Calculated properties

Task: estimate the DFT-r2SCAN result for Mg3AgZn2 in P4/mmm.
Answer: volume 17.6 Å³ per atom

Q: What does DFT-r2SCAN give for monoclinic strontium gold silicide (Sr3Au2Si4) in C2/m?
A: The volume is 24.0 Å³ per atom.

Task: estimate the DFT (LDA) result for monoclinic Mg2ZrS2O2 in Cm.
Answer: volume 17.2 Å³ per atom

Task: estimate the DFT-r2SCAN result for hexagonal aluminum boride (Al2B5) in P63/mmc.
Answer: volume 9.0 Å³ per atom

Task: estimate the r2SCAN+rVV10 result for tetragonal strontium calcium zinc nitride (Sr2CaZnN) in P4/mmm.
Answer: volume 26.5 Å³ per atom

Task: estimate the r2SCANh result for monoclinic BeMnAlBO6 in P21/c.
Answer: volume 7.8 Å³ per atom

Task: estimate the DFT-r2SCAN result for tetragonal intermetallic SrLaPt in P4/mmm.
Answer: volume 35.7 Å³ per atom

Task: estimate the SOGGA result for rhombohedral In2Ga3NSb4 in R3m.
Answer: volume 27.1 Å³ per atom

Task: estimate the PET-OMat-S (machine-learned potential) result for tetragonal intermetallic Nb7Mo in P4/mmm.
Answer: volume 17.9 Å³ per atom

Q: What does DFT-PBEsol give for tetragonal ZrO2 (zirconium(IV) oxide) in P42/nmc (+3% strain applied along the [100] axis)?
A: The volume is 11.2 Å³ per atom.
When unstrained ZrO2 (P42/nmc) is measured, the volume is 11.16 Å³/atom (diffraction).

Task: estimate the r2SCAN+rVV10 result for C12H20N6O8S2Zn in C2/m.
Answer: volume 10.3 Å³ per atom

Task: estimate the r2SCAN+rVV10 result for triclinic platinum tin oxide (PtSnO) in P-1.
Answer: volume 15.1 Å³ per atom

Q: What does DFT-r2SCAN give for monoclinic Sc4GeAs2P in P2/m?
A: The volume is 20.2 Å³ per atom.

Task: estimate the DFT-r2SCAN result for cubic radium lanthanum protactinium oxide (Ra2LaPaO6) in Fm-3m.
Answer: volume 18.8 Å³ per atom

Q: What does DFT-PBEsol give for trigonal SrBiPO6 in P312?
A: The volume is 13.4 Å³ per atom.

Task: estimate the r2SCAN+rVV10 result for TlHgBr3 in P21/m.
Answer: volume 32.9 Å³ per atom

Task: estimate the DFT-r2SCAN result for rhombohedral intermetallic Ag2Zn5 in R-3m.
Answer: volume 15.0 Å³ per atom

Task: estimate the DFT-r2SCAN result for rhombohedral nickel aluminum silicide (Ni4AlSi3) in R3.
Answer: volume 11.2 Å³ per atom

Task: estimate the r2SCAN+D3(BJ) result for 2H-tungsten(IV) sulfide (+1% strain applied along the [11-20] axis).
Answer: volume 18.1 Å³ per atom
As measured, unstrained WS2 (P63/mmc) has a volume of 17.68 Å³/atom (diffraction).

Task: estimate the DFT (LDA) result for hexagonal yttrium aluminum germanide (YAlGe) in P-6m2.
Answer: volume 19.5 Å³ per atom
As measured, YAlGe (Cmcm) has a volume of 20.31 Å³/atom (diffraction).

Q: What does r2SCAN+rVV10 give for triclinic C3H7KN8O4 in P-1?
A: The volume is 10.1 Å³ per atom.

Task: estimate the r2SCAN+rVV10 result for orthorhombic CdZn4STe4 in Imm2.
Answer: volume 27.4 Å³ per atom

Q: What does DFT-r2SCAN give for tetragonal intermetallic RuPt3 in I4/mmm?
A: The volume is 14.8 Å³ per atom.

Q: What does MACE-MPA-0+D3(BJ) (machine-learned potential) give for monoclinic SnGeBi4Te8 in Cm (+1.5% strain applied along the [010] axis)?
A: The volume is 32.7 Å³ per atom.

Task: estimate the DFT-r2SCAN result for Ta2NbAsP2 in Amm2.
Answer: volume 16.4 Å³ per atom

Task: estimate the DFT-PBEsol result for tetragonal Ni2V2Si3Ge in P4mm.
Answer: volume 12.1 Å³ per atom

Task: estimate the r2SCAN+rVV10 result for C6H4O4N2·H2O in P-1.
Answer: volume 9.0 Å³ per atom
In the lab, it shows a volume of 9.83 Å³/atom (293 K, diffraction).

Q: What does DFT-r2SCAN give for tetragonal intermetallic BaZn12 in I4/mmm?
A: The volume is 16.7 Å³ per atom.

Task: estimate the PET-MAD-S 1.6 (machine-learned potential) result for orthorhombic Ga2Al2N3P in Cmm2.
Answer: volume 12.9 Å³ per atom

Q: What does DFT-r2SCAN give for monoclinic titanium nickel phosphide (Ti3Ni5P4) in Pm?
A: The volume is 12.0 Å³ per atom.

Task: estimate the rVV10 result for trigonal TiPt2S2Se4 in P3m1 (at 0.5 GPa).
Answer: volume 21.0 Å³ per atom

Q: What does DFT-r2SCAN give for tetragonal intermetallic Fe2TiAl in P4/mmm?
A: The volume is 13.1 Å³ per atom.